Simulation summary

r2SCAN meta-GGA predicts that CsIBr2 in R-3m has a volume of 40.8 Å^3/atom.
PET-OMat-S (machine-learned potential) gives the Pt-Au compound PtAu3 in #12 a volume of 17.2 Å^3/atom.
r2SCAN meta-GGA gives the Ag-Zn-In compound Ag6Zn6In in #191 a volume of 16.5 Å^3/atom.
MACE-MPA-0 (machine-learned potential) predicts that the lanthanum oxide La3O in #167 has a volume of 26.6 Å^3/atom.
rVV10 predicts that CH4N2O in #62 has a volume of 8.1 Å^3/atom.
r2SCAN+U predicts that the sodium iron oxide Na3FeO3 in #9 has a volume of 13.7 Å^3/atom. Experimentally, it has a volume of 14.05 Å³/atom (diffraction).
PET-OMat-S (machine-learned potential) predicts that the cobalt germanide Co5Ge3 in #65 (+1.2% biaxial strain in the (010) plane) has a volume of 11.8 Å^3/atom.
r2SCAN+U predicts that Cu2CoO2(BO3) ludwigite has a volume of 9.2 Å^3/atom.